Calculated properties

Zr-Pt-In compound Zr2Pt2In in P42/mnm / r2SCAN / mean Bader effective charge QB of Zr 1.75 e / mean Bader effective charge QB of Pt -1.73 e / mean Bader effective charge QB of In -0.05 e
cesium chromium telluride (CsCrTe2) in R3m / LDA / largest single-site spin moment (m_max) 3.417 μB
C16H6Cl2N4 in P21/c, at 1 GPa / HSE06+D3(BJ) / V/N 10.6 Å^3/atom [expt.: C16H6Cl2N4 (P21/c) at ambient pressure: volume 11.69 Å³/atom (296 K, diffraction)]
Nb2BAs in P63/mmc / r2SCAN / calculated band-gap energy 0.00 eV
Nd5Fe2B6 in R-3m / r2SCAN / ρλ along the worst axis 51.3 ×10⁻¹⁶ Ω m²
tantalum niobium nitride (TaNb5N3) in Cm / PET-OMat-S (machine-learned potential) / incompressibility 245 GPa
LiCuCO3 in P21/c, Pm on Cu's site, in the growth that favours it most / r2SCAN with HSE06 band edges (remark: further charges may be stable) / formation energy with the Fermi level at midgap 5.76 eV
TlBSe3 in Cc, electrons in the conduction band / HSE06 + spin-orbit coupling / maximum S²σ/τ at room temperature 6.1 ×10¹⁰ W/(m K² s) / maximum S²σ/τ at 600 K 18 ×10¹⁰ W/(m K² s) / maximum S²σ/τ at 900 K 29 ×10¹⁰ W/(m K² s)
ScAlIrO6 in P-31c / r2SCAN / rms atomic displacement of scandium per Cartesian direction at 298 K 0.068 Å / rms atomic displacement of aluminum per Cartesian direction at 298 K 0.063 Å / rms atomic displacement of iridium per Cartesian direction at 298 K 0.051 Å / rms atomic displacement of oxygen per Cartesian direction at 298 K 0.070 Å
Au7P10I in P-31m / r2SCAN + spin-orbit coupling (remark: The undoped crystal's own electrons and holes change the coefficient by 10 μV/K or more up to 10¹⁸ per cm³ at 600 K and up to 10¹⁹ at 900 K, and the second set's often at heavier doping and lower temperature too. Those values, of which some even have their sign reversed, hang on the gap, and on giving electrons and holes the same relaxation time. r2SCAN usually makes a gap too narrow. HSE06 gives these bands a gap of 0.83 eV) / undoped thermopower at room temperature with ∇T along a 170 μV/K / undoped thermopower at 600 K with ∇T along a 26 μV/K / undoped thermopower at 900 K with ∇T along a -46 μV/K / undoped c-axis Seebeck coefficient at room temperature -922 μV/K / undoped c-axis Seebeck coefficient at 600 K -508 μV/K / undoped c-axis Seebeck coefficient at 900 K -376 μV/K
sodium gold oxide (NaAuO) in I4/mmm / r2SCAN / average electron effective mass 0.57 m_e
Lu in P63/mmc / revPBE / incompressibility 44 GPa [expt.: bulk modulus 50 GPa]
AgAs2 in P21/c / r2SCAN + spin-orbit coupling (remark: The undoped crystal's own electrons and holes change the coefficient by 10 μV/K or more up to 10¹⁸ per cm³ at 600 K and up to 10¹⁹ at 900 K, and the second set's often at heavier doping and lower temperature too. Those values, of which some even have their sign reversed, hang on the gap, and on giving electrons and holes the same relaxation time. r2SCAN usually makes a gap too narrow. HSE06 gives these bands a gap of 0.95 eV) / Seebeck coefficient α at room temperature without doping -326 μV/K / Seebeck coefficient α at 600 K without doping -165 μV/K / Seebeck coefficient α at 900 K without doping -116 μV/K
AlP(100) (F-43m) deposited on TmN(100) (Fm-3m) / r2SCAN+rVV10 with HSE06 band edges (remark: 4f levels left out) / ΔEv (AlP relative to TmN) 0.0223 eV / ΔEc (AlP relative to TmN) 1.35 eV
half-Heusler NbFeSb / r2SCAN / E_above_hull 0.0 meV/atom / cohesive energy Ec 4.80 eV per atom / mass density 8.64 g/cm^3 / DFT+SOC formation energy -0.254 eV per atom
Sc-Co-Au-Ga compound Sc2CoAuGa4 in Amm2 / r2SCAN / N(EF) 0.39 per eV per atom